compound; space group; method; result; lab value
GaRu3Y2; P63/mmc, No. 194; r2SCAN meta-GGA; "formation energy relative to the convex hull 11 meV per atom; cohesive energy of the solid 5.44 eV per atom; DOS(E_F) 0.57 per eV per atom; Sommerfeld constant without mass enhancement 8.04 mJ/(mol K²); calculated density 8.47 g/cc"; -
PtSi; P63/mmc; r2SCAN meta-GGA; "formation energy relative to the convex hull 97 meV per atom; cohesive energy of the solid 5.77 eV per atom; DOS(E_F) 0.31 per eV per atom; Sommerfeld constant without mass enhancement 1.46 mJ/(mol K²); calculated density 11.71 g/cc; heat of formation with spin-orbit effects included -0.572 eV per atom"; "PtSi (MnP type, Pnma): density 12.394 g/cm³ (X-ray density); PtSi (Pnma): formation enthalpy -120 kJ/mol (298.15 K)"
K8SrTe6; I-42m, No. 121; r²SCAN+rVV10; "formation energy relative to the convex hull 17 meV per atom; cohesive energy of the solid 2.89 eV per atom; DOS(E_F) 0.26 per eV per atom; Sommerfeld constant without mass enhancement 9.2 mJ/(mol K²); calculated density 3.46 g/cc; heat of formation with spin-orbit effects included -1.258 eV per atom"; -
As2PSSr6; P21/c, No. 14; r²SCAN+rVV10; "formation energy relative to the convex hull 97 meV per atom; cohesive energy of the solid 3.86 eV per atom; DOS(E_F) 0.22 per eV per atom; Sommerfeld constant without mass enhancement 5.2 mJ/(mol K²); calculated density 3.75 g/cc"; -
C2Nb3P2V; P3m1, No. 156; r2SCAN meta-GGA; "formation energy relative to the convex hull 51 meV per atom; cohesive energy of the solid 6.59 eV per atom; DOS(E_F) 0.36 per eV per atom; Sommerfeld constant without mass enhancement 6.80 mJ/(mol K²); calculated density 6.63 g/cc"; -
Cu3InTe4; P-4m2, No. 115; r²SCAN+rVV10; "formation energy relative to the convex hull 36 meV per atom; cohesive energy of the solid 3.30 eV per atom; DOS(E_F) 0.44 per eV per atom; Sommerfeld constant without mass enhancement 8.32 mJ/(mol K²); calculated density 6.26 g/cc; heat of formation with spin-orbit effects included -0.162 eV per atom"; -
AuBaO2; P63/mmc, No. 194; r2SCAN meta-GGA; "formation energy relative to the convex hull 170 meV per atom; cohesive energy of the solid 4.30 eV per atom; DOS(E_F) 0.97 per eV per atom; Sommerfeld constant without mass enhancement 9.20 mJ/(mol K²); calculated density 6.51 g/cc; heat of formation with spin-orbit effects included -1.535 eV per atom"; -
Ba4ClN2; R-3m, No. 166; r²SCAN+rVV10; "formation energy relative to the convex hull 1 meV per atom; cohesive energy of the solid 4.05 eV per atom; DOS(E_F) 0.30 per eV per atom; Sommerfeld constant without mass enhancement 5.04 mJ/(mol K²); calculated density 4.77 g/cc"; -
CuNb2; Fmmm, No. 69; r2SCAN meta-GGA; "formation energy relative to the convex hull 42 meV per atom; cohesive energy of the solid 5.55 eV per atom; DOS(E_F) 0.78 per eV per atom; Sommerfeld constant without mass enhancement 5.52 mJ/(mol K²); calculated density 8.67 g/cc"; -
La2Ni4P3Sn; P-4m2, No. 115; r2SCAN meta-GGA; "formation energy relative to the convex hull 106 meV per atom; cohesive energy of the solid 4.87 eV per atom; DOS(E_F) 0.58 per eV per atom; Sommerfeld constant without mass enhancement 13.6 mJ/(mol K²); calculated density 7.28 g/cc; heat of formation with spin-orbit effects included -0.886 eV per atom"; -
Al3La2Mn; R-3m, No. 166; r2SCAN meta-GGA; "formation energy relative to the convex hull 0.0 meV per atom; cohesive energy of the solid 4.09 eV per atom; DOS(E_F) 0.56 per eV per atom; Sommerfeld constant without mass enhancement 7.98 mJ/(mol K²); calculated density 5.12 g/cc"; -
AlCaIr; Pnma, No. 62; r2SCAN meta-GGA; "formation energy relative to the convex hull 23 meV per atom; cohesive energy of the solid 4.99 eV per atom; DOS(E_F) 0.41 per eV per atom; Sommerfeld constant without mass enhancement 2.88 mJ/(mol K²); calculated density 7.46 g/cc; heat of formation with spin-orbit effects included -0.701 eV per atom"; -
IrSi3Sr2; Fmmm, No. 69; r2SCAN meta-GGA; "formation energy relative to the convex hull 54 meV per atom; cohesive energy of the solid 4.77 eV per atom; DOS(E_F) 0.38 per eV per atom; Sommerfeld constant without mass enhancement 5.40 mJ/(mol K²); calculated density 5.38 g/cc; heat of formation with spin-orbit effects included -0.642 eV per atom"; -
BiGa2La8; C2/m, No. 12; r2SCAN meta-GGA; "formation energy relative to the convex hull 67 meV per atom; cohesive energy of the solid 4.04 eV per atom; DOS(E_F) 0.97 per eV per atom; Sommerfeld constant without mass enhancement 25.2 mJ/(mol K²); calculated density 6.98 g/cc; heat of formation with spin-orbit effects included -0.452 eV per atom"; -
Cu2SnO3; Imm2; r2SCAN meta-GGA; "formation energy relative to the convex hull 345 meV per atom; cohesive energy of the solid 4.11 eV per atom; DOS(E_F) 0.18 per eV per atom; Sommerfeld constant without mass enhancement 2.52 mJ/(mol K²); calculated density 6.27 g/cc; heat of formation with spin-orbit effects included -0.843 eV per atom"; -
Pt4Ru2W; C2/m, No. 12; r2SCAN meta-GGA; "formation energy relative to the convex hull 64 meV per atom; cohesive energy of the solid 6.32 eV per atom; DOS(E_F) 0.96 per eV per atom; Sommerfeld constant without mass enhancement 15.89 mJ/(mol K²); calculated density 18.71 g/cc; heat of formation with spin-orbit effects included -0.122 eV per atom"; -
ScHf2Rh2; Cmcm; r2SCAN meta-GGA; "formation energy relative to the convex hull 57 meV per atom; cohesive energy of the solid 6.28 eV per atom; DOS(E_F) 0.63 per eV per atom; Sommerfeld constant without mass enhancement 7.40 mJ/(mol K²); calculated density 11.19 g/cc; heat of formation with spin-orbit effects included -0.761 eV per atom"; -
O6Pt2Rb3; R-3, No. 148; r2SCAN meta-GGA; "formation energy relative to the convex hull 0.0 meV per atom; cohesive energy of the solid 3.92 eV per atom; DOS(E_F) 0.20 per eV per atom; Sommerfeld constant without mass enhancement 5.1 mJ/(mol K²); calculated density 6.17 g/cc; heat of formation with spin-orbit effects included -1.160 eV per atom"; -
Sc2Co5InB2; P4/mbm; r2SCAN meta-GGA; "formation energy relative to the convex hull 10 meV per atom; cohesive energy of the solid 5.03 eV per atom; DOS(E_F) 0.31 per eV per atom; Sommerfeld constant without mass enhancement 7.2 mJ/(mol K²); calculated density 7.32 g/cc"; -
Rh2Sb; Pnma, No. 62; r2SCAN meta-GGA; "formation energy relative to the convex hull 4 meV per atom; cohesive energy of the solid 4.85 eV per atom; DOS(E_F) 0.62 per eV per atom; Sommerfeld constant without mass enhancement 4.35 mJ/(mol K²); calculated density 11.28 g/cc; heat of formation with spin-orbit effects included -0.362 eV per atom"; -
Ti6CN3; P21/m; r2SCAN meta-GGA; "formation energy relative to the convex hull 108 meV per atom; cohesive energy of the solid 6.40 eV per atom; DOS(E_F) 0.40 per eV per atom; Sommerfeld constant without mass enhancement 9.5 mJ/(mol K²); calculated density 5.09 g/cc"; -
PScTe; Pmmn, No. 59; r²SCAN+rVV10; "formation energy relative to the convex hull 78 meV per atom; cohesive energy of the solid 4.52 eV per atom; DOS(E_F) 0.34 per eV per atom; Sommerfeld constant without mass enhancement 2.40 mJ/(mol K²); calculated density 5.00 g/cc; heat of formation with spin-orbit effects included -1.101 eV per atom"; -
FeMn3V4; Pmmm, No. 47; r2SCAN meta-GGA; "formation energy relative to the convex hull 5 meV per atom; cohesive energy of the solid 4.32 eV per atom; DOS(E_F) 0.58 per eV per atom; Sommerfeld constant without mass enhancement 10.88 mJ/(mol K²); calculated density 6.63 g/cc"; -
CCrGeTi; P-3m1, No. 164; r2SCAN meta-GGA; "formation energy relative to the convex hull 28 meV per atom; cohesive energy of the solid 5.38 eV per atom; DOS(E_F) 0.37 per eV per atom; Sommerfeld constant without mass enhancement 3.48 mJ/(mol K²); calculated density 6.03 g/cc"; -